Computed values

WC gives PbGeSi4N8 [Pm, #6] (remark: doubtful: it includes the strain energy of another functional's geometry) a formation energy of -0.63 eV/atom.

HSE06 gives Na10Ni7Al12O36 [C2/m, #12] a calculated least direct gap of 3.27 eV, a density of 3.92 g/cm³ and an energy above competing phases of 58 meV/atom.

r2SCAN gives Ruddlesden–Popper La4Co3O10 [P21/c, #14] a volume of 12.3 Å³/atom.

HSE06 with spin–orbit coupling predicts that electron transport in Sr2GeO4 [Fddd, #70] has a Seebeck coefficient at 300 K (doping 1e+18 per cm³) of -377 μV/K, a Seebeck coefficient at 300 K (doping 1e+19 per cm³) of -189 μV/K and a Seebeck coefficient at 300 K (doping 1e+20 per cm³) of -57 μV/K.

r2SCAN+rVV10 with HSE06 band edges predicts that P on Ge's site in Sr2AlGeP [P21/m] (in the growth that favours it most) has a formation energy with Fermi level in mid gap of 0.60 eV.

HSE06 predicts that an antimony substitutional paired with a zinc substitutional (Sb_Si–Zn_Si) in Si-I has a net spin moment (charge 0) of 1 μB and a net spin moment (charge -1) of 0 μB.

LDA gives PtNi2Ga [I-4m2] a calculated band gap of 0.00 eV.

r2SCAN+rVV10 predicts that Y2GeI2 [R-3m, #166] has a formation energy of -1.45 eV/atom.

SOGGA11 predicts that B2NP [Pmn21, #31] has a shear modulus (Hill average) of 204.5 GPa, a Young's modulus (Hill average) of 476.3 GPa, a Poisson's ratio (Hill average) of 0.165, a Vickers hardness (empirical estimate) of 30.88 GPa, a longitudinal speed of sound in a polycrystal of 12.49 km/s and a transverse speed of sound in a polycrystal of 7.914 km/s.

PBEsol predicts that WTaAl10 [P312, #149] has a lowest optical phonon at the zone centre (negative if imaginary) of 112.3 cm⁻¹, a resistivity from phonons at 300 K (in the basal plane) of 14.82 μΩ cm, a resistivity from phonons at 300 K (along c) of 27.26 μΩ cm, an electron-phonon coupling constant λ of 0.176 and an electrons' mean free path at 300 K of 17.17 nm.

GFN1-xTB (tight binding) predicts that B1 InAs (-4.5% strain along [110], no Poisson relaxation) has a lowest optical phonon at the zone centre (negative if imaginary) of 197.1 cm⁻¹.

In the lab, Li2GeF6 (P321) shows a volume of 10.48 Å³/atom (diffraction). SevenNet-l3i5 (machine-learned potential) predicts that Li2GeF6 [P-31m, #162] has a volume of 10.3 Å³/atom.

r2SCAN+rVV10 predicts that BiNpBr6 [C2/m, #12] has a mean Bader basin volume (Bi) of 21.9 Å³, a mean Bader basin volume (Np) of 21.9 Å³ and a mean Bader basin volume (Br) of 39.1 Å³.

HSE06 gives CoCO3 [Pnma, #62] a sizes of the largest moments within atomic spheres (Co) of 2.64 μB.

r2SCAN gives La3MgAl [Cmcm] a field gradient Vzz (Mg) of -0.20 ×10²¹ V/m², a field gradient's asymmetry (Mg) of 0.10, a quadrupole coupling size (Mg) of 0.986 MHz, a highest NQR line (Mg) of 0.295 MHz, a field gradient Vzz (Al) of -0.27 ×10²¹ V/m² and a field gradient's asymmetry (Al) of 0.43.

Experimentally, unstrained TeO2 (P41212) has a refractive index of 2.26 (at 633 nm). Experimentally, unstrained TeO2 (alpha, tetragonal paratellurite, P41212) has an electronic permittivity of 5.38 (single crystal, along c, 300 K, FT-IR reflectance). PBEsol gives γ-TeO2 (-3.6% strain along [100], no Poisson relaxation) a lowest optical phonon at the zone centre (negative if imaginary) of 58.53 cm⁻¹, a mean electronic relative permittivity of 5.738 and a long-wavelength refractive index (mean over directions) of 2.395.